Computed values

Q: What does r²SCAN+U give for Ba2CrF6 (P21/c, monoclinic)?
A: The nearest neighbours (Cr–F) is 1.97 Å and the nearest neighbours (Ba–F) is 2.63 Å.

Q: What does hybrid DFT (HSE06) give for antisite hafnium on the scandium sublattice in CuScHfSe4 (Imma, orthorhombic) (remark: further charges may be stable)?
A: The transition level above valence band (+1/0) is 0.59 eV and the transition level below conduction band (+1/0) is 0.00 eV.

Q: What does PBEsol+D3 give for GeF4 (I-43m, cubic) (external pressure of 6 GPa)?
A: The calculated band gap is 4.55 eV.

Task: estimate the DFT (r2SCAN) result for Ce3AgGeS7 (P63, hexagonal).
Answer: band centre from the valence band top (filled shells, Ge 4s) -10.91 eV, electrons per atom (filled shells, Ge 4p) 2.1, electrons per atom (filled shells, S 3p) 4.6 and band centre from the valence band top (filled shells, S 3p) -3.19 eV

Q: What does r²SCAN+rVV10 give for Li2NpBr6 (P-31c, trigonal)?
A: The formation energy is -1.70 eV per atom.

Task: estimate the r²SCAN+rVV10 result for C12H12CrO6 (R3, rhombohedral).
Answer: volume 9.5 Å³ per atom
In the lab, C12H12CrO6 (R3) shows a volume of 10.30 Å³/atom (293 K, diffraction).

Task: estimate the rev-vdW-DF2 result for half-Heusler TiPdGe.
Answer: volume 17.6 Å³ per atom
Measurements on TiPdGe (P-62m) find a volume of 15.52 Å³/atom (293 K, diffraction).

Q: What does DFT (r2SCAN) give for TiMnPtGa (F-43m, cubic)?
A: The log moment slope with log volume is 0.89 and the hydrostatic bulk modulus is 151 GPa.

Task: estimate the DFT-PBEsol result for Y4GaAs5 (Imm2, orthorhombic).
Answer: formation energy -0.76 eV per atom

Task: estimate the DFT (r2SCAN) result for CuAu-ordered CuInS2.
Answer: largest longitudinal e 0.32 C/m², largest longitudinal d 4.2 pC/N, largest shear d 9.2 pC/N, size of hydrostatic d 0.0 pC/N, largest longitudinal g 38.5 mV m/N and largest thickness coupling k2 0.7 %

Q: What does r²SCAN with HSE06 band edges give for a lanthanum substitutional on strontium in SrCa5O6 (C2/m, monoclinic) (optimal growth conditions for forming the defect)?
A: The formation energy with Fermi level in mid gap is -1.39 eV.

Q: What does DFT (r2SCAN) give for MoCrB2 (Amm2, orthorhombic)?
A: The formation energy is -0.43 eV per atom.

Task: estimate the SCAN result for NbIn3 (I4/mmm, tetragonal).
Answer: density of states within about 0.2 eV of the Fermi level 0.168 states/eV per atom and mean Fermi velocity 3.105 10⁵ m/s

Task: estimate the DFT (r2SCAN) result for Ba2Pd4Zn3In (P-4m2, tetragonal).
Answer: electrons per atom (filled shells, Ba 5p) 6.0, band centre from the Fermi level (filled shells, Ba 5p) -13.55 eV, electrons per atom (filled shells, Pd 4d) 9.6, band centre from the Fermi level (filled shells, Pd 4d) -2.93 eV, electrons per atom (filled shells, Zn 3d) 10 and band centre from the Fermi level (filled shells, Zn 3d) -7.27 eV

Task: estimate the DFT (r2SCAN) result for Nd(OH)2Cl (P21/m, monoclinic).
Answer: static dielectric constant 9.4

Q: What does r²SCAN+rVV10 give for CuTc2O8 (P-1, triclinic)?
A: The electron effective mass is 11.00 electron masses.